tetragonal PaC₂ (protactinium dicarbide) in I4/mmm, no. 139 by r2SCAN → unscreened plasma frequency 5.46 eV, √⟨v_F²⟩ 4.39 ×10⁵ m/s, ρλ 8.01 ×10⁻¹⁶ Ω m², lowest free-carrier plasma energy 4.49 eV, highest plasma frequency ω_p in any direction 7.01 eV, resistivity × MFP along the best axis 5.46 ×10⁻¹⁶ Ω m²
monoclinic Y₂O₂(SO₄) (yttrium oxysulphate) in C2/c, no. 15 by r2SCAN → rms displacement of Y along the a axis at 298 K 0.077 Å, r.m.s. amplitude of vibration of yttrium parallel to the b axis at 298 K 0.068 Å, rms displacement of Y along c at 298 K 0.069 Å, rms displacement of S along the a axis at 298 K 0.074 Å, r.m.s. amplitude of vibration of sulfur parallel to the b axis at 298 K 0.066 Å, rms displacement of S along c at 298 K 0.070 Å
orthorhombic C₁₆H₁₆CaO₅S in Cmc2₁, no. 36 by r2SCAN+rVV10 shifted to the HSE06 gap → absorption threshold for vertical transitions at α = 1 μm⁻¹ 5.12 eV, calculated onset energy in excess of the band gap E_g 0.15 eV, absorption threshold for vertical transitions at α = 10 μm⁻¹ 5.42 eV, coefficient of direct absorption for 589 nm light 0.00 per μm, η_max of an ideal 0.5 μm thick solar cell (direct transitions only) 0.0 %
LuNiₓCo₁₋ₓO₃ (x = 0.75) in Pnma, no. 62, substitutionally disordered alloy by r2SCAN+U → ΔE_mix 6.1 meV/atom, alloy interaction parameter 0.163 eV per shared site, total spin moment per atom 0.15 μB/atom, volumetric mass density 9.14 g cm⁻³, unit-cell volume increase over the Vegard value 0.4 %
orthorhombic Ba₃Sr₄Sn₄ in Immm, no. 71 by r2SCAN shifted to the HSE06 gap → calculated onset energy in excess of the band gap E_g 0.17 eV, absorption threshold for vertical transitions at α = 10 μm⁻¹ 1.28 eV, coefficient of direct absorption for 589 nm light 51 per μm, η_max of an ideal 0.5 μm thick solar cell (direct transitions only) 7.4 %
Ca2ZnSi in P21/m by r2SCAN → imaginary part of the interband dielectric function at 0.5 eV 8.7, imaginary part of the interband dielectric function at 0.75 eV 12, imaginary part of the interband dielectric function at 1 eV 21, imaginary part of the interband dielectric function at 1.25 eV 27, imaginary part of the interband dielectric function at 1.5 eV 31, imaginary part of the interband dielectric function at 2 eV 17
trigonal SbS in P3̄m1, no. 164, Te atom occupying a Sb lattice site (Te_Sb) (site 2 of 3), substitution level 1/18 by r2SCAN+D3(BJ) → doped-site bond distance d_avg, averaged over the 6 nearest neighbours 2.992 Å
orthorhombic MgCoB₄ in Pbam, no. 55 by r2SCAN → G-modulus 164 GPa, elastic modulus 391 GPa
orthorhombic Ba₃CaSn₂ in Ibam, no. 72, 300 K by r2SCAN → heat-carrier mean free path (median) 18 nm, median velocity of the phonons responsible for heat conduction 1.6 km/s, median lifetime of heat-carrying phonons 11 ps
monoclinic CaAgSbTe₃ in P2₁/m, no. 11, vacant Te site (Va_Te), at (0.74, 0.25, 0.99), Wyckoff 2e, for the growth condition that minimizes the defect's E_f by r2SCAN+rVV10 with HSE06 band edges (remark: further charges may be stable) → defect formation energy at the valence band maximum (q = +2) 0.88 eV, defect formation energy at the valence band maximum (q = +1) 1.68 eV, defect formation energy at the valence band maximum (q = 0) 1.62 eV
orthorhombic KMgRhF₆ in Imma, no. 74 by r2SCAN → hole effective mass along the b axis 1.9 m_0, hole mass parallel to the c-axis 41 m_0
Sc8Hf in I4/mmm by r2SCAN → net spin moment 0.00 μB/atom
orthorhombic YNiGa in Pnma, no. 62 by r2SCAN → abs. cross section per particle volume (small sphere in water, 400–700 nm) 20 μm²/μm³, abs. cross section per particle volume (small sphere in water, 700–1350 nm) 6.1 μm²/μm³
Fe13Si3 in Amm2 by r2SCAN → (ρλ)_max (worst transport axis) 18.4 ×10⁻¹⁶ Ω m², spin polarization of the current 78 %
Fe6NiP4 in P-6m2 by r2SCAN → cell volume per atom 11.4 Å^3/atom
Cu2Ga2SeS3 in C2, Dy on Cu's site by HSE06 (remark: further charges may be stable; 4f levels left out) → E(0/2+) - E_VBM 1.32 eV, E_CBM - E(0/2+) 0.61 eV
triclinic WMoO₅ in P1̄, no. 2 by r2SCAN+rVV10 (remark: the magnetic order is undecided) → net spin moment 0.00 μB/atom
monoclinic Ba₄Te₂SeS in P2/m, no. 10, p-type transport by HSE06 with spin–orbit coupling → S (900 K, doping 1e+18 cm⁻³) 637 μV/K, S (900 K, doping 1e+19 cm⁻³) 441 μV/K, S (900 K, doping 1e+20 cm⁻³) 257 μV/K, S (900 K, doping 1e+21 cm⁻³) 120 μV/K
Cu2V2O7 in Fdd2 by HSE06 → max. atomic moment 0.76 Bohr magnetons, volume magnetization μ_0M 0.00 T, E(lowest non-FM order) − E(FM) -2 meV per magnetic atom [measured: ordered moment = 0.84 μB (for Cu, 5 K, neutron powder diffraction)]
tetragonal YCu₂Ge₂ in I4/mmm, no. 139 by r2SCAN → EFG V_zz (Y) 1.36 ×10²¹ V/m², η of the EFG at Y 0.00, EFG V_zz (Cu) -0.88 ×10²¹ V/m², η of the EFG at Cu 0.00, Cu quadrupolar coupling magnitude 4.69 MHz, highest ν_NQR(Cu) 2.34 MHz
trigonal HfZr₃Bi₂P₂ in P3m1, no. 156 by r2SCAN → calculated E_g (with SOC) 0.00 eV
orthorhombic CeU₂S₅ in Pna2₁, no. 33 by r2SCAN → ΔE_hull 0.0 meV/atom, cohesive energy per atom 5.79 eV per atom, volumetric mass density 7.08 g cm⁻³, ΔE_f with SOC -2.070 eV per atom
rhombohedral ScInS₂ in R3̄m, no. 166, p-type transport by r2SCAN with spin–orbit coupling (remark: The undoped crystal's own electrons and holes change the coefficient by 10 μV/K or more up to 10¹⁸ per cm³ at 600 K and up to 10¹⁹ at 900 K, and the second set's often at heavier doping and lower temperature too. Those values hang on the gap, and on giving electrons and holes the same relaxation time. r2SCAN usually makes a gap too narrow. HSE06 gives these bands a gap of 0.82 eV) → S (300 K, doping 1e+18 cm⁻³) 376 μV/K, S (300 K, doping 1e+19 cm⁻³) 188 μV/K, S (300 K, doping 1e+20 cm⁻³) 56 μV/K
orthorhombic TiTe₅ in Cmcm, no. 63 by r2SCAN+rVV10 → volumetric mass density 5.94 g cm⁻³, energy relative to the most stable decomposition products 5 meV/atom, cohesive energy per atom 3.32 eV per atom, DOS at E_F 0.11 per eV per atom